First-principles data

According to DFT-r2SCAN, AgHgAsS₃ (space group Cc) has an elastic stiffness constant C11 of 69.3 GPa, an elastic stiffness constant C12 of 28.3 GPa, an elastic stiffness constant C13 of 22.9 GPa, an elastic stiffness constant C22 of 70.8 GPa, an elastic stiffness constant C23 of 26.6 GPa and an elastic stiffness constant C33 of 46.1 GPa.
At the r2SCAN+D3(BJ) level, 1T-HfSe2 (space group P-3m1) (+1.5% biaxial strain in the (0001) plane) shows a lattice parameter a of 3.800 Å, a cell parameter along the c axis of 6.157 Å, a volumetric mass density of 7.256 g cm⁻³, an average nearest-neighbor distance of 2.674 Å, a shortest Hf–neighbor distance in the first coordination shell of 2.674 Å and a first-shell Hf bond distance (max.) of 2.674 Å. Measurements on unstrained HfSe2 (P-3m1) find a = 3.742, c = 6.153 Å (powder X-ray diffraction) and a density of 7.46 g/cm³.
According to DFT-r2SCAN, Sc6AsTe3Se2 (space group C2/m) has a per-atom electron population of the occupied Sc(3d) states of 1.9, a centroid of the occupied Sc 3d PDOS (E_F = 0) of -2.88 eV, a per-atom electron population of the occupied As(4s) states of 1.5, a centroid of the occupied As 4s PDOS (E_F = 0) of -11.87 eV, a per-atom electron population of the occupied As(4p) states of 4.1 and a centroid of the occupied As 4p PDOS (E_F = 0) of -3.76 eV.
According to r2SCAN+rVV10 shifted to the HSE06 gap, β-AgI (space group P63mc) has a computed optical absorption onset relative to E_g of 0.04 eV, a photon energy at which the direct absorption coefficient reaches 10 μm⁻¹ of 4.07 eV, a linear absorption coefficient (direct transitions, 589 nm) of 0.00 per μm and a η_max of an ideal 0.5 μm thick solar cell (direct transitions only) of 11.0 %.
According to r2SCAN+rVV10 and r2SCAN, Ba₂AuN (space group R3̄m) has an electron polaron coupling constant α of 0.577, an electron polaron stabilization energy of 20 meV, an electron polaron mass of 0.27 mₑ and a mean polar LO phonon energy of 34 meV.
According to DFT-r2SCAN, LaMo₂SbO₉ (space group C2/c) has a B/G ratio of 2.09, a v_l of 3.95 km/s, a transverse elastic wave velocity v_t of 2.13 km/s, a mean sound speed of 2.38 km/s, a Debye temperature of 275 K and a κ_L,min of 0.69 W/m-K.
According to r2SCAN+U, Sr₂MnPtO₆ (space group I4/m) has a lightness (L*) of 54, an a* of 5, a color parameter b* of 4 and a metric chroma C*_ab of 6.
At the r2SCAN+rVV10 level, Sr₂CaUS₆ (space group P2₁/c) shows a V/N of 25.5 A^3/atom.
According to DFT-r2SCAN, Hf2AgIn (space group P4/mmm) has an energy width ΔE of the hyperbolic window of 0.00 eV and a mean imaginary part of the interband dielectric function from 800 to 2500 nm of 40.
According to r2SCAN+U, Ba₂Ti₂F₁₁ (space group P3₂21) has a ΔE to next VB (same spin) of 0.00 eV.
At the DFT-r2SCAN level, SrIrGe (space group P6₃/mmc) shows a computed band gap with SOC of 0.00 eV.
At the DFT-r2SCAN level, Mg2MnPt3 (space group Cmmm) shows an orbital-resolved DOS at E_F for Mn 3d (eV⁻¹ per Mn atom) of 0.18 and an orbital-resolved DOS at E_F for Pt 5d (eV⁻¹ per Pt atom) of 0.12.
At the DFT-r2SCAN level, Cs₂RbBiF₆ (space group Fm3̄m) shows a modulus of elasticity in shear of 6.8 GPa, an E-modulus of 18.8 GPa, a Poisson's ratio of 0.39, a volumetric mass density of 4.74 g cm⁻³, a B of 28.7 GPa and a universal elastic anisotropy index of 35.
According to r2SCAN+rVV10, Sr₃ZnO (space group Pm3̄m) has an average QTAIM charge of Sr of 1.24 e, an average QTAIM charge of Zn of -2.16 e and an average QTAIM charge of O of -1.57 e.
According to DFT-r2SCAN, CsLiIrF₆ (space group P312) has a formation energy relative to the convex hull of 38 meV atom⁻¹, an atomization energy per atom of 4.01 eV per atom, a volumetric mass density of 4.61 g cm⁻³ and a spin-orbit-corrected formation energy per atom of -2.411 eV per atom.
At the DFT-r2SCAN level, Cu₈AlGe (space group P2₁) shows an enthalpy of formation of -0.06 eV per atom.
At the r2SCAN+rVV10 level, C8H8CoN4O2S2 (space group P21/c) shows an exfoliation energy of 13.8 meV/Å^2, an exfoliation energy of 21 meV atom⁻¹, a monolayer ionization potential of 4.93 eV, a monolayer EA of 3.58 eV and an out-of-plane distance between a layer's outermost nuclei of 6.44 Å.
According to DFT-HSE06, FeSi-type PtAl (+2.25% shear strain between [110] and [001]) has a lowest zone-center optical phonon frequency (negative if imaginary) of 95.75 cm^-1.
At the DFT-HSE06 level, CdZn₂S₂Te(112̄0) surface (space group P3m1) (4.1 Å film) shows a conduction band minimum below the vacuum level of 3.11 eV.
At the DFT-r2SCAN level, V2Co3Ga2 (space group R-3m) (remark: metallic, and in good metals electrons carry most of the heat) shows a B/G ratio of 2.23, a v_l of 5.93 km/s, a transverse elastic wave velocity v_t of 3.14 km/s, a mean sound speed of 3.51 km/s, a Debye temperature of 447 K and a κ_L,min of 1.2 W/m-K.
At the r2SCAN with HSE06 band edges level, the IrO₂/InP(100) contact (remark: this method failed a lab check: a barrier's change between two contacts on one III–V crystal; this method failed a lab check: a barrier's change between two nitrides or other such compounds on Si or Ge) shows a φ_Bn of 0.370 eV and a φ_Bp of 0.967 eV.
At the r2SCAN + spin-orbit coupling level, electrons in the conduction band of Sr₆YAl(BO₃)₆ (space group R3̄) shows a 900 K Seebeck coefficient when doped to 1e+18 carriers per cubic centimeter of -556 μV/K, a 900 K Seebeck coefficient when doped to 1e+19 carriers per cubic centimeter of -359 μV/K, a 900 K Seebeck coefficient when doped to 1e+20 carriers per cubic centimeter of -175 μV/K and a 900 K Seebeck coefficient when doped to 1e+21 carriers per cubic centimeter of -51 μV/K.
According to DFT-r2SCAN, alpha-BeSO₄ has a lattice parameter a of 4.493 Å and a cell parameter along the c axis of 6.909 Å. As measured, BeSO4 (I-4) has a = 4.49, c = 6.9 Å (diffraction).
According to r2SCAN+rVV10, CsAuSnS₃ (space group P4/mcc) has a V/N of 29.6 A^3/atom.